compound, symmetry, system, lab value, method, remark, result
LaAgAu3, #44, -, -, LDA, doubtful: it includes the strain energy of another functional's geometry, mixing energy relative to LaAu4 and LaAg4 in the I4/mmm structure -23.30 meV atom⁻¹
ZrFe5Si3, #176, NSP calculation, -, r2SCAN, -, crystallographic density Dx 6.94 g/cm3; cohesion energy 4.92 eV/atom; D(EF) 0.991 per eV per atom
PaCuPO, #129, -, -, r2SCAN, -, "ε′(633 nm) 14; optical dielectric constant (imaginary part, 633 nm) 14"
Sc3BBi, #65, -, -, r2SCAN, -, scandium 3d density of states at the Fermi energy per eV per scandium atom 0.65; boron 2p density of states at the Fermi energy per eV per boron atom 0.11; bismuth 6s density of states at the Fermi energy per eV per bismuth atom 0.007; bismuth 6p density of states at the Fermi energy per eV per bismuth atom 0.051
La2Al2I, P63/mmc, "(10-11) surface, ending in La over Al", -, r2SCAN+rVV10, -, Δz of surface La (positive away from the slab center) -0.18 Å
ScCo2RuB, #123, -, -, r2SCAN, -, scandium electric field gradient (Vzz) 1.50 ×10²¹ V/m²; EFG asymmetry parameter η at the Sc site 0.00; magnitude of CQ(Sc) 8.00 MHz; frequency of the uppermost Sc NQR line 1.72 MHz; cobalt electric field gradient (Vzz) -5.07 ×10²¹ V/m²; EFG asymmetry parameter η at the Co site 0.49
TiPd2Sn, -, "(100) film, thickness ≈ 8 Å, indexed as {110} in the underlying tetragonal cell, Pt substituted for the outermost Pd", -, PBEsol+DMFT, -, largest screened d-shell local moment in the paramagnetic phase 0.383 Bohr magnetons; largest instantaneous d-shell magnetic moment 1.622 Bohr magnetons; quasiparticle mass enhancement 1.230
Rb2H2S, C2/c, -, -, PBEsol, -, lowest optical phonon frequency at Γ (imaginary shown as negative) -116.9 1/cm; average high-frequency dielectric constant 3.489; polarization-averaged long-wavelength refractive index 1.868
Fd-3m Ge (100) with a P4_2/nmc HfO2 (001) overlayer, -, -, -, r2SCAN+rVV10, -, work of separation (WoS) 0.821 J m⁻²; minimum distance across the interface d_min 1.94 Å; dipole-induced potential shift at the interface -0.139 eV
Y2HfRh3, #164, -, -, r2SCAN, -, spectral position of the reflectivity minimum 410 nm; dip reflectance 34 %
Ca2BiH, P4/nmm, -, -, r2SCAN shifted to the HSE06 gap, -, n⊥c (λ = 589 nm) 3.78; RI at 589 nm (along c) 3.59
IrPS, #14, -, -, r2SCAN, -, phosphorus electric field gradient (Vzz) 10.7 ×10²¹ V/m²; EFG asymmetry parameter η at the P site 0.05; sulfur electric field gradient (Vzz) 7.55 ×10²¹ V/m²; EFG asymmetry parameter η at the S site 0.40; magnitude of CQ(S) 12.7 MHz; frequency of the uppermost S NQR line 6.51 MHz
ZnIn3AsSe4, P1, -, -, r2SCAN+rVV10, -, hole effective mass mh* at 21° to the [1−10] axis 0.32 m₀; hole effective mass mh* at 16° to the [11−1] axis 1.1 m₀; hole effective mass mh* at 9° to the [111] axis 1.6 m₀
I-42m Cu2WS4 (001) with a Fd-3m TiW (111) [bcc (111)] overlayer, -, -, -, r2SCAN+rVV10, this method failed a lab check: work of separation, work of separation (WoS) 3.02 J m⁻²
Sr2CdO3, I4/mmm, -, -, HSE06, -, a-axis lattice constant 3.582 Å; cell length c 14.86 Å; crystallographic density Dx 5.846 g/cm3; mean nearest-neighbour distance 2.377 Å
Mn2FeGa, #225, "(110) surface plane, 8.2 Å thick", -, LDA, -, electron work function 4.47 eV
copper(I) phosphide, #221, -, Cu3P (P63cm): volume = 12.48 Å³/atom (diffraction), HSEsol, -, cell volume per atom 20.6 Å³/atom
tungsten triselenide, #221, "(001) biaxial strain, ε∥ = +2.4%, ε⊥ = 0", -, PET-OMAD-S (machine-learned potential), -, lowest optical phonon frequency at Γ (imaginary shown as negative) -73.82 1/cm
NaH2PO4·2H2O, #19, -, -, r2SCAN, signs depend on the cell's orientation, second-order NLO tensor element d14 0.18 pm/V
VMoMnFeAl, R3m, -, -, r2SCAN, -, mean local plus induced spin moment per V atom 1.03 Bohr magnetons; mean local plus induced spin moment per Mn atom 2.88 Bohr magnetons; mean local plus induced spin moment per Fe atom 2.45 Bohr magnetons
Ti2InN MAX phase, -, -, -, the RPA on formation and cohesion (on r2SCAN's orbitals), from hcp Ti and fcc In, RPA energy of formation ΔEf -1.09 eV/atom
C13H14ClNO7S, #2, -, -, r2SCAN+rVV10, -, ΔEf -0.38 eV/atom
LiReO3, R3c, -, -, r2SCAN, -, plasma frequency 2.36 eV; square root of the mean-square Fermi velocity 2.20 ×10⁵ m/s; ρλ 22.2 ×10⁻¹⁶ Ω m²; plasma frequency along the direction where it is lowest 2.12 eV; Drude plasma energy (maximum over directions) 2.77 eV; ρ0λ along the best axis 17.2 ×10⁻¹⁶ Ω m²
ordered Cd0.5Hg0.5S0.5Te0.5, #8, -, -, r2SCAN, -, a-axis lattice constant 14.64 Å; unit-cell parameter b 4.428 Å; cell length c 7.591 Å; crystallographic density Dx 6.490 g/cm3; mean nearest-neighbour distance 2.621 Å; β (conventional cell) 100.6 °